We ran DFT-PBEsol on cubic BaF2 (pressurized to 10 GPa) and found that its minimum optical phonon frequency ω_min at the Γ point (imaginary modes negative) is 247.9 1/cm, its lattice thermal conductivity at 300 K, averaged over x, y and z is 24.16 W m-1 K-1 and its isotropic average of the lattice thermal conductivity tensor at 300 K in the absence of isotopic disorder is 24.41 W m-1 K-1. As measured, BaF2 (Fm-3m) at ambient pressure has a thermal conductivity of 0.109 W/(cm K) (single crystal, 305 K).

We ran GFN1-xTB (tight binding) on zinc-blende InP (#216) ([111] axis strained uniaxially by -1%) and found that its minimum optical phonon frequency ω_min at the Γ point (imaginary modes negative) is 334.4 1/cm.

We ran DFT-r2SCAN on L21 FeRu2Si and found that its minimum optical phonon frequency ω_min at the Γ point (imaginary modes negative) is 232.8 1/cm.

We ran DFT-PBEsol on marcasite-type OsAs2 and found that its minimum optical phonon frequency ω_min at the Γ point (imaginary modes negative) is 129.6 1/cm, its lattice thermal conductivity at 300 K, averaged over x, y and z is 31.05 W m-1 K-1 and its isotropic average of the lattice thermal conductivity tensor at 300 K in the absence of isotopic disorder is 31.46 W m-1 K-1.

We ran DFT-PBEsol on HfTi3C4 (P4/mmm) and found that its minimum optical phonon frequency ω_min at the Γ point (imaginary modes negative) is 150.1 1/cm, its ρph(300 K) in the ab plane is 18.94 μΩ·cm, its 300 K lattice-scattering resistivity along c is 17.32 μΩ·cm, its dimensionless electron–phonon coupling λel-ph is 0.229 and its electronic mean free path at T = 300 K is 17.11 nm.

When Al4As3Sb (#38) is calculated with PET-OMat-S (machine-learned potential), the minimum optical phonon frequency ω_min at the Γ point (imaginary modes negative) is 52.12 1/cm.

When Lu (#194) (+2% isotropic strain within the (0001) plane) is calculated with MACE-MPA-0 (machine-learned potential), the minimum optical phonon frequency ω_min at the Γ point (imaginary modes negative) is 54.37 1/cm.

We ran PET-OMat-S (machine-learned potential) on Hf2TaC3 (#164) and found that its minimum optical phonon frequency ω_min at the Γ point (imaginary modes negative) is 103.0 1/cm.

We ran optB88-vdW on Pb2AgLa (#129) and found that its minimum optical phonon frequency ω_min at the Γ point (imaginary modes negative) is 25.25 1/cm.

When NbV2HfN4 (#187) is calculated with DFT-r2SCAN, the minimum optical phonon frequency ω_min at the Γ point (imaginary modes negative) is 89.36 1/cm.

We ran PET-OMat-S (machine-learned potential) on cubic SrF2 (#225) (-0.8% isotropic strain within the (001) plane) and found that its minimum optical phonon frequency ω_min at the Γ point (imaginary modes negative) is 205.3 1/cm, its lattice thermal conductivity at 300 K, averaged over x, y and z is 7.160 W m-1 K-1, its lattice thermal conductivity perpendicular to the c axis at 300 K is 6.871 W m-1 K-1, its lattice contribution to the c-axis thermal conductivity at 300 K is 7.737 W m-1 K-1 and its isotropic average of the lattice thermal conductivity tensor at 300 K in the absence of isotopic disorder is 7.168 W m-1 K-1. Experimentally, unstrained SrF2 (Fm-3m) has a thermal conductivity of 0.1 W/(cm K), or 10 W/(m K) and a thermal conductivity of 9.3 W/(m K) (300 K).

When RbLaS2 (R-3m) is calculated with DFT-r2SCAN, the minimum optical phonon frequency ω_min at the Γ point (imaginary modes negative) is 68.85 1/cm, the direction-averaged optical dielectric constant is 4.303, the polarization-averaged long-wavelength refractive index is 2.074 and the optical anisotropy Δn (ne − no) is -0.235.